| Compound | Symmetry | Method | Result | experiment |
|---|---|---|---|---|
| UFe3B2 | P6/mmm | r²SCAN | frequency of the most intense Raman mode 512 cm^-1 | - |
| Sr4Ti3O10 | I4/mmm | r²SCAN | frequency of the most intense Raman mode 625 cm^-1; integrated intensity of the strongest Raman line as a percentage of the total 34; Raman scattering efficiency of the most intense mode 150 ×10⁻⁹ per cm per sr; Raman efficiency (total) 450 ×10⁻⁹ per cm per sr; directionally averaged high-frequency permittivity 5.09 | electronic permittivity = 4.7 (powder, infrared reflectivity fit) |
| tetragonal AgCNH2S2 | No. 122 | r²SCAN | frequency of the most intense Raman mode 612 cm^-1; integrated intensity of the strongest Raman line as a percentage of the total 17; Raman scattering efficiency of the most intense mode 560 ×10⁻⁹ per cm per sr; Raman efficiency (total) 3300 ×10⁻⁹ per cm per sr; directionally averaged high-frequency permittivity 5.03 | - |
| beta-selenious anhydride | - | r2SCAN+rVV10 and r2SCAN | frequency of the most intense Raman mode 885 cm^-1; integrated intensity of the strongest Raman line as a percentage of the total 20; Raman scattering efficiency of the most intense mode 530 ×10⁻⁹ per cm per sr; Raman efficiency (total) 2600 ×10⁻⁹ per cm per sr; directionally averaged high-frequency permittivity 3.98 | - |
| CaZr(AsO4)2 | I-4m2 | r²SCAN | frequency of the most intense Raman mode 896 cm^-1; integrated intensity of the strongest Raman line as a percentage of the total 33; Raman scattering efficiency of the most intense mode 180 ×10⁻⁹ per cm per sr; Raman efficiency (total) 550 ×10⁻⁹ per cm per sr; directionally averaged high-frequency permittivity 3.63 | - |
| monoclinic KTbP4O12 | No. 4 | r²SCAN | frequency of the most intense Raman mode 1183 cm^-1; integrated intensity of the strongest Raman line as a percentage of the total 22; Raman scattering efficiency of the most intense mode 40 ×10⁻⁹ per cm per sr; Raman efficiency (total) 190 ×10⁻⁹ per cm per sr; directionally averaged high-frequency permittivity 2.59 | - |
| orthorhombic LaCuO3 | No. 40 | r²SCAN | frequency of the most intense Raman mode 663 cm^-1; integrated intensity of the strongest Raman line as a percentage of the total 30; Raman scattering efficiency of the most intense mode 2500 ×10⁻⁹ per cm per sr; Raman efficiency (total) 8300 ×10⁻⁹ per cm per sr; directionally averaged high-frequency permittivity 6.16 | - |
| rhombohedral InF3 (indium trifluoride) | No. 167 | r²SCAN | frequency of the most intense Raman mode 227 cm^-1; integrated intensity of the strongest Raman line as a percentage of the total 90; Raman scattering efficiency of the most intense mode 60 ×10⁻⁹ per cm per sr; Raman efficiency (total) 67 ×10⁻⁹ per cm per sr; directionally averaged high-frequency permittivity 2.23 | - |
| orthorhombic Sr2BiAlS5 | No. 36 | r²SCAN | frequency of the most intense Raman mode 289 cm^-1; integrated intensity of the strongest Raman line as a percentage of the total 22; Raman scattering efficiency of the most intense mode 880 ×10⁻⁹ per cm per sr; Raman efficiency (total) 4000 ×10⁻⁹ per cm per sr; directionally averaged high-frequency permittivity 5.86 | - |
| hexagonal Ba2Ge5Si3O18 | No. 174 | r²SCAN | frequency of the most intense Raman mode 535 cm^-1; integrated intensity of the strongest Raman line as a percentage of the total 25; Raman scattering efficiency of the most intense mode 47 ×10⁻⁹ per cm per sr; Raman efficiency (total) 180 ×10⁻⁹ per cm per sr; directionally averaged high-frequency permittivity 2.94 | - |
| hexagonal AgCuSc2O4 | No. 187 | r²SCAN | frequency of the most intense Raman mode 707 cm^-1; integrated intensity of the strongest Raman line as a percentage of the total 47; Raman scattering efficiency of the most intense mode 360 ×10⁻⁹ per cm per sr; Raman efficiency (total) 770 ×10⁻⁹ per cm per sr; directionally averaged high-frequency permittivity 5.46 | - |
| Cu2ZnSiSe2S2 | C2 | r²SCAN | frequency of the most intense Raman mode 310 cm^-1; integrated intensity of the strongest Raman line as a percentage of the total 26; Raman scattering efficiency of the most intense mode 1900 ×10⁻⁹ per cm per sr; Raman efficiency (total) 7500 ×10⁻⁹ per cm per sr; directionally averaged high-frequency permittivity 7.48 | - |
| zincblende zinc monoxide | - | r²SCAN | frequency of the most intense Raman mode 390 cm^-1; integrated intensity of the strongest Raman line as a percentage of the total 100; directionally averaged high-frequency permittivity 4.51 | ZnO (P63mc): electronic permittivity = 3.7 (optical frequencies) |
| Zr2NiRuBi2 | I-42d | r²SCAN | frequency of the most intense Raman mode 207 cm^-1; integrated intensity of the strongest Raman line as a percentage of the total 29; Raman scattering efficiency of the most intense mode 5800 ×10⁻⁹ per cm per sr; Raman efficiency (total) 20000 ×10⁻⁹ per cm per sr; directionally averaged high-frequency permittivity 19.60 | - |
| monoclinic Na2MgSiO4 | No. 7 | r²SCAN | frequency of the most intense Raman mode 850 cm^-1; integrated intensity of the strongest Raman line as a percentage of the total 37; Raman scattering efficiency of the most intense mode 15 ×10⁻⁹ per cm per sr; Raman efficiency (total) 41 ×10⁻⁹ per cm per sr; directionally averaged high-frequency permittivity 2.41 | - |
| cubic ScRhTe | No. 216 | r²SCAN | frequency of the most intense Raman mode 169 cm^-1; integrated intensity of the strongest Raman line as a percentage of the total 96; Raman scattering efficiency of the most intense mode 41000 ×10⁻⁹ per cm per sr; Raman efficiency (total) 42000 ×10⁻⁹ per cm per sr; directionally averaged high-frequency permittivity 15.08 | - |